Simulation summary

Within DFT-r2SCAN, CuAlCr4Se8 [F-43m] (remark: without LO-TO splitting) is found to have a maximum zone-center phonon frequency (no LO-TO splitting) of 338 cm⁻¹.

Within r2SCAN+rVV10, Tl6SCl4 [P4/mnc] (remark: without LO-TO splitting) is found to have a maximum zone-center phonon frequency (no LO-TO splitting) of 202 cm⁻¹.

Within r2SCAN+D3(BJ), ordered W0.75Mo0.25S1.25Se0.75 [#156] (+1.6% uniaxial strain parallel to [11-20]) (remark: without LO-TO splitting) is found to have a maximum zone-center phonon frequency (no LO-TO splitting) of 463 cm⁻¹.

When unstrained MgGeO3 (R-3) is measured, the highest zone-centre phonon is 722 cm⁻¹ (powder, Raman and infrared spectroscopy). Within DFT-r2SCAN, CaIrO3-type magnesium metagermanate (biaxially strained by -1% in the (010) plane) (remark: without LO-TO splitting) is found to have a maximum zone-center phonon frequency (no LO-TO splitting) of 775 cm⁻¹.